DFT (r2SCAN) run on LaY3Al4 in P4/mmm, No. 123 finished: interband ε2 at 3 eV = 15, interband ε2 at 5 eV = 3.5
r2SCAN+rVV10 run on LiBe2GaSe4 in I-42m, No. 121 finished: bulk modulus = 62 GPa
DFT (r2SCAN) run on Rh4Sb3Te5 in R3, No. 146 finished: 4d-projected local density of states at the Fermi level per eV per rhodium atom = 0.49, 5s-projected local density of states at the Fermi level per eV per antimony atom = 0.064, 5p-projected local density of states at the Fermi level per eV per antimony atom = 0.19, 5s-projected local density of states at the Fermi level per eV per tellurium atom = 0.057, 5p-projected local density of states at the Fermi level per eV per tellurium atom = 0.27
DFT-PBEsol run on RbLi2BiCl6 in R-3, No. 148 finished: hole conductivity effective mass (directional harmonic mean) = 3.130 mₑ, polycrystalline shear modulus in the Voigt-Reuss-Hill approximation = 7.56 GPa, E_Hill = 19.41 GPa, second-order elastic constant C11 = 31.52 GPa, second-order elastic constant C12 = 10.49 GPa
r2SCAN shifted to the HSE06 gap run on LiBi3O4Br2 in Amm2, No. 38 finished: na(589 nm) = 2.38, n (E ∥ b, λ = 589 nm) = 2.39, refractive index at 589 nm for light polarized along c = 2.25
DFT (r2SCAN) run on YCoSi in Pnma, No. 62 finished: 4d-projected electron count per Y site in the occupied bands = 2.3, yttrium 4d band centre (filled states only, Fermi level at zero) = -2.47 eV, 3d-projected electron count per Co site in the occupied bands = 7.9, cobalt 3d band centre (filled states only, Fermi level at zero) = -1.87 eV, 3p-projected electron count per Si site in the occupied bands = 3.1, silicon 3p band centre (filled states only, Fermi level at zero) = -2.92 eV
r2SCAN+rVV10 run on V2Te in P4/nmm, No. 129 finished: ρλ along the worst axis = 255 ×10⁻¹⁶ Ω m²
DFT (r2SCAN) run on BaSr2Zn4 in Immm, No. 71 finished: formation energy = -0.19 eV per atom
optB88-vdW run on V2NbSb in Ama2, No. 40 finished: mean density of states in a window of roughly ±0.2 eV centred on EF = 0.674 states/eV per atom
hybrid DFT (HSE06) run on sinoite (disilicon dinitride oxide), Fe_Si defect finished: charge-state transition level (+1/0) referenced to the VBM = 0.05 eV, charge-state transition level (+1/0) under the CBM = 6.54 eV, charge-state transition level (0/-1) referenced to the VBM = 1.05 eV, charge-state transition level (0/-1) under the CBM = 5.54 eV, charge-state transition level (-1/-2) referenced to the VBM = 4.63 eV, charge-state transition level (-1/-2) under the CBM = 1.95 eV
SG4 run on Sc2Zn2Al(100) surface in P4/mbm, No. 127, thickness t = 10.1 Å (remark: doubtful: it includes the strain energy of another functional's geometry) finished: surface energy per unit area = 1.62 J/m²
PBEsol+SOC run on cubic perovskite SrFeO3 in Pm-3m finished: mean density of states in a window of roughly ±0.4 eV centred on EF = 0.256 states/eV per atom, max. atomic spin moment ms = 2.802 μB, highest atom-resolved orbital moment mL in absolute value = 0.023 μB [experiment: ordered moment 2.7 μB (cubic perovskite, for Fe, 77 K, stoichiometric, helical order)]
PBE0 run on magnesium monoxide in Fm-3m, No. 225, F_O-Sc_Mg associate finished: charge-state transition level (+2/+1) referenced to the VBM = 5.91 eV, charge-state transition level (+1/0) referenced to the VBM = 6.77 eV
DFT (r2SCAN) run on lanthanum indium oxide in P21/m, No. 11, T = 300 K finished: a-axis lattice thermal conductivity of a single 100 nm grain = 3.7 W/mK, lattice thermal conductivity along the b axis within a single 100 nm grain = 5.5 W/mK, lattice thermal conductivity along the c axis within a single 100 nm grain = 2.2 W/mK
DFT (r2SCAN) run on NaNpP2O7 in C2 finished: energy above the convex hull = 61 meV per atom, cohesive energy Ec = 5.65 eV per atom, volumetric mass density = 4.66 g/cc, formation energy E_f calculated with spin–orbit coupling (SOC) = -2.703 eV per atom
r2SCAN+rVV10 run on Sn2GeSe3 in P3m1 finished: energy above the convex hull = 58 meV per atom, cohesive energy Ec = 3.52 eV per atom, volumetric mass density = 5.91 g/cc, formation energy E_f calculated with spin–orbit coupling (SOC) = -0.334 eV per atom
optB86b-vdW run on CuMo5 in Cmmm, No. 65, cell parameters taken from TiMo5 finished: mean density of states in a window of roughly ±0.2 eV centred on EF = 1.239 states/eV per atom
r2SCAN+rVV10 run on Ra2NF in R-3m, No. 166 finished: energy above the convex hull = 10 meV per atom, cohesive energy Ec = 4.08 eV per atom, volumetric mass density = 8.11 g/cc, formation energy E_f calculated with spin–orbit coupling (SOC) = -1.825 eV per atom
r2SCAN+rVV10 shifted to the HSE06 gap run on ordered ZrI0.5Br2.5 in Amm2, No. 38 finished: na(589 nm) = 0.83, n (E ∥ b, λ = 589 nm) = 2.09, refractive index at 589 nm for light polarized along c = 2.17
r2SCAN+rVV10 run on Ba3Si2P4 in C2/c, No. 15 finished: C11 = 109 GPa, C12 = 41.0 GPa, C13 = 25.2 GPa, C22 = 94.9 GPa, C23 = 46.2 GPa, C33 = 61.2 GPa
DFT (r2SCAN) run on Hf2ZrGe in Cmcm finished: 5d-projected electron count per Hf site in the occupied bands = 3.0, hafnium 5d band centre (filled states only, Fermi level at zero) = -1.55 eV, 4d-projected electron count per Zr site in the occupied bands = 3.0, zirconium 4d band centre (filled states only, Fermi level at zero) = -1.34 eV, 4s-projected electron count per Ge site in the occupied bands = 1.3, germanium 4s band centre (filled states only, Fermi level at zero) = -9.04 eV
r2SCAN+rVV10 run on Ba2InBi2 in P4/mbm finished: average volume per atom = 38.2 Å3/atom
DFT (r2SCAN) run on Sc4Co3Ru in P4/mmm, No. 123 (remark: metallic, and in good metals electrons carry most of the heat) finished: ratio of bulk modulus to shear modulus = 1.61, longitudinal wave velocity = 5.67 km/s, shear-wave speed cs = 3.31 km/s, average elastic wave velocity vm = 3.67 km/s, θ_Debye = 435 K, κ_min = 1.1 W/mK
r2SCAN+rVV10 run on α-germanium(II) selenide(100) surface finished: surface IP = 4.99 eV [experiment: surface ionisation energy 5.12 eV (orthorhombic layered, (100) face, UPS)]
r2SCAN+rVV10 run on AsTeBr in F-43m finished: magnetization M = 0.00 μ_B/atom
DFT (r2SCAN) run on Sc3RuC4(001) surface in C2/m, No. 12, a half layer of Sc termination above Sc, 2 C and Ru finished: surface energy per unit area = 2.16 J/m²
DFT (r2SCAN) run on Mg8Rh2Au in C2/m finished: 4d-projected local density of states at the Fermi level per eV per rhodium atom = 0.31, 5d-projected local density of states at the Fermi level per eV per gold atom = 0.046
DFT (r2SCAN) run on Y3Co2Zn4 in C2/m, No. 12 finished: plasma frequency = 2.78 eV, root mean square (RMS) electron velocity on the Fermi surface = 3.52 ×10⁵ m/s, ρ·λ = 24.2 ×10⁻¹⁶ Ω m², plasma frequency along the direction where it is lowest = 1.83 eV, largest principal value of ωp = 3.86 eV, ρλ product along the best axis = 14.1 ×10⁻¹⁶ Ω m²
r2SCAN+rVV10 run on Fm-3m NiSi2(111) grown on Fm-3m CeO2(111) (remark: this method failed a lab check: work of separation) finished: work per unit area to separate the interface into two free surfaces = 2.66 J/m²
DFT-PBEsol run on Ti3Rh2Pt2 in C2/m finished: bulk modulus = 217 GPa
DFT (r2SCAN) run on 6H-zinc monoselenide (remark: signs depend on the cell's orientation) finished: second-order nonlinear coefficient d33 = 25.8 pm/V, second-order nonlinear coefficient d31 = -12.1 pm/V
HSE06+D3 run on HfSe2S in P21/m, No. 11 finished: calculated energy band gap = 0.89 eV